Simulation summary

hexagonal boron nitride [P63/mmc, #194], negative charge carriers (e⁻) by HSE06 with spin–orbit coupling → Seebeck coefficient at 600 K and a carrier concentration of 1e+18 cm⁻³ -645 uV/K, Seebeck coefficient at 600 K and a carrier concentration of 1e+19 cm⁻³ -447 uV/K, Seebeck coefficient at 600 K and a carrier concentration of 1e+20 cm⁻³ -254 uV/K, Seebeck coefficient at 600 K and a carrier concentration of 1e+21 cm⁻³ -94 uV/K
hexagonal perovskite Ba5Ta4O15 by HSEsol → mean atomic volume 13.9 A^3/atom; vs measured: volume = 14.23 Å³/atom (diffraction)
rhombohedral BiInS2 [R3m, #160] by DFT-PBEsol → elastic constant C13 22.67 GPa, elastic constant C33 49.55 GPa, elastic constant C44 12.90 GPa, Poisson's ratio from the Hill-averaged bulk and shear moduli 0.311, aggregate compressional wave velocity V_P 2.952 km s⁻¹, v_t (polycrystal) 1.546 km s⁻¹
trigonal Ac2ONF [P3m1, #156] by DFT (r2SCAN) → O-site V_zz 1.81 ×10²¹ V/m², oxygen electric field gradient (EFG) asymmetry parameter 0.00, modulus of the oxygen nuclear quadrupole coupling e²Qq/h 1.12 MHz, maximum oxygen nuclear quadrupole resonance (NQR) frequency 0.336 MHz, N-site V_zz 0.46 ×10²¹ V/m², nitrogen electric field gradient (EFG) asymmetry parameter 0.00
amorphous As37Ga23S40 by r2SCAN with HSE06's shift (remark: a learned potential made the glass; this method failed a lab check: Tauc gap, between like materials) → theoretical Tauc band gap 1.441 eV
Ca2PO3N [Pnma], holes by r2SCAN with spin–orbit coupling → Seebeck coefficient at room temperature and a carrier concentration of 1e+18 cm⁻³ 594 uV/K, Seebeck coefficient at room temperature and a carrier concentration of 1e+19 cm⁻³ 396 uV/K, Seebeck coefficient at room temperature and a carrier concentration of 1e+20 cm⁻³ 203 uV/K, Seebeck coefficient at room temperature and a carrier concentration of 1e+21 cm⁻³ 62 uV/K
hexagonal Y6CuSb2 [P-62m, #189] by r2SCAN+rVV10 → yttrium 4d occupation number per atom 2.1, DOS-weighted average of E − E_F over occupied Y 4d states -1.75 eV, copper 3d occupation number per atom 9.6, DOS-weighted average of E − E_F over occupied Cu 3d states -3.24 eV, antimony 5s occupation number per atom 1.5, DOS-weighted average of E − E_F over occupied Sb 5s states -9.95 eV
film of Mo(110) [Im-3m] on GeSb2Te4(0001) [R-3m] by r2SCAN+rVV10 → minimum distance across the interface d_min 2.69 Å, interface dipole potential 0.197 eV
largely disordered BeW on amorphous ZrO2 with 2 O/nm² between them by r2SCAN with HSE06 band edges (remark: a learned potential made the glass; doubtful) → Φ_Bp 3.89 eV
AgCdSb [F-43m] by r2SCAN+rVV10 → plasma frequency 5.07 eV, r.m.s. Fermi speed 9.08 ×10⁵ m/s, ρλ 17.9 ×10⁻¹⁶ Ω m²
tetragonal copper indium ditelluride [I-42d, #122], substitutional magnesium impurity at the indium site (Mg_In) by r2SCAN+rVV10 with HSE06 band edges → (−1/0) acceptor level above the valence band 0.04 eV, (−1/0) acceptor level below the conduction band 0.98 eV
monoclinic Ca2Co3Ge5 [C2/c, #15] by DFT (r2SCAN) → mean Bader charge on calcium atoms 1.36 e, mean Bader charge on cobalt atoms -0.32 e, mean Bader charge on germanium atoms -0.35 e
film of V3B4(001) [Immm] on Si3N4(10-10) [P63/m] by r2SCAN+rVV10 → minimum distance across the interface d_min 1.98 Å, interface dipole potential -1.46 eV
tetragonal Li2V3O5 [P41, #76] by r2SCAN+U → mean atomic volume 9.1 A^3/atom
orthorhombic BaIn [Pmma, #51] by DFT (r2SCAN) → N_5d(E_F) of Ba in states/(eV·Ba atom) 0.40, N_5s(E_F) of In in states/(eV·In atom) 0.026, N_5p(E_F) of In in states/(eV·In atom) 0.42
monoclinic BaCu2F7 [C2/c, #15] by DFT (r2SCAN) → mean atomic volume 12.7 A^3/atom